TiO(SO$_{4}$) (space group Cmcm) | r2SCAN+D4 | ρ 2.75 g/cm^3; vs experimental value: TiO(SO4) (orthorhombic, Pmn21): density = 2.96 g/cm³
In$_{3}$Pb$_{4}$ (space group R-3m) | isotropic Eliashberg theory in PBEsol | superconducting T$_{c}$ within the isotropic approximation to Eliashberg theory 3.7 K
MgPb$_{3}$S$_{4}$ (space group Pm-3m) | MACE-MPA-0 (machine-learned potential) | G$_{VRH}$ 25.46 GPa | Young's modulus (Voigt–Reuss–Hill average) 65.86 GPa | highest zone-center phonon frequency of the computed cell 150.5 1/cm | Poisson's ratio (Voigt–Reuss–Hill average) 0.293 | aggregate compressional wave velocity V$_{P}$ 3.713 km s⁻¹ | transverse acoustic velocity v$_{T}$ in polycrystalline form 2.009 km s⁻¹
zinc-blende GaSb, +2.4% biaxial strain in the (001) plane | PET-OMAD-S (machine-learned potential) | E$_{strained}$ − E$_{unstrained}$ 6.730 meV per atom | half-trace of the in-plane stress tensor (compression negative) 1.563 GPa
CaO (space group F-43m), no spin | r2SCAN | formation energy -2.98 eV/atom; vs experimental value: CaO (cubic, Fm-3m): formation enthalpy = -634.9 kJ/mol (298 K)
Fe$_{3}$Se$_{4}$ (space group Pmm2) | r2SCAN | formation energy -0.34 eV/atom; vs experimental value: Fe3Se4 (C2/m): formation enthalpy = -235 kJ/mol (powder, 298.15 K, assessed thermochemical data)
rock-salt SrO (space group Fm-3m) | B3LYP | calculated electronic band gap 5.22 eV; vs experimental value: band gap = 5.7 eV
Tl3OI (space group Pm-3m) | r2SCAN+rVV10 | atomic volume 29.1 Å3/atom
ordered Si$_{0.5}$Ge$_{0.25}$Sn$_{0.25}$ (space group Fmm2), -1% uniaxial strain along [010] | PBEsol | atomic volume 25.1 Å3/atom
Ag$_{3}$AsO$_{4}$ (space group P-43n) | r2SCAN | ρ 6.64 g/cm^3 | cohesion energy 3.60 eV/atom; vs experimental value: density = 6.657 g/cm³ (298 K)
zinc-blende BP (space group F-43m) | PBE+D4 | calculated direct gap E$_{g}$,dir 3.393 eV; vs experimental value: BP (F-43m): smallest direct gap = 4.25 eV (film, photo- and electroreflectance)
rutile FeF$_{2}$, +2% biaxial strain in the (001) plane | rSCAN | calculated electronic band gap 1.05 eV